Computed values

Formula; Space group; Case; Method; Volume [Å³/atom]; observed
alpha-Zr; P63/mmc; -1.2% uniaxial strain along [11-20]; PET-OMat-S (machine-learned potential); 23.3; unstrained Zr (P63/mmc): volume = 23.28 Å³/atom (diffraction)
trigonal NbTiCN; P3m1; -; DFT (PBEsol); 10.5; -
hexagonal Lu5Pb3; P63/mcm; -; r2SCAN+rVV10; 26.6; -
monoclinic Cs3KAg2Bi2; Pm; -; DFT (PBE); 44.0; -